Computed values

alpha-tungsten hexachloride, pressurized to 4 GPa / rVV10 (remark: without LO-TO splitting) / highest zone-center phonon frequency 406 cm-1; vs measured: WCl6 (R-3) at ambient pressure: highest zone-centre phonon = 409 cm⁻¹ (powder, 295 K, FT-Raman)
CuNbO3 in C2/m, No. 12, ε_biax = -1.5% in the (100) plane / PBEsol (remark: without LO-TO splitting) / highest zone-center phonon frequency 870 cm-1
Hf2PdSi2 in Immm, No. 71, pressurized to 4.5 GPa / HSEsol (remark: without LO-TO splitting) / highest zone-center phonon frequency 488 cm-1
AuPd4 in I4/mmm, No. 139 / HSE06 (remark: without LO-TO splitting) / highest zone-center phonon frequency 198 cm-1
SbI3Br2Cl6 in P-1, No. 2, pressurized to 4.5 GPa / HSE06+D3(BJ) (remark: without LO-TO splitting) / highest zone-center phonon frequency 398 cm-1
zinc germanium nitride (ZnGeN2) in R-3m, No. 166 / HSE06 (remark: without LO-TO splitting) / highest zone-center phonon frequency 682 cm-1; vs measured: ZnGeN2 (Pna21): highest zone-centre phonon = 785.9 cm⁻¹ (single crystal, polarized micro-Raman)
Sc3HfGa2C2 in P3m1, No. 156 / SevenNet-l3i5 (machine-learned potential) (remark: without LO-TO splitting) / highest zone-center phonon frequency 572 cm-1
V4SnN2Se in P-6m2, No. 187 / PBEsol (remark: without LO-TO splitting) / highest zone-center phonon frequency 615 cm-1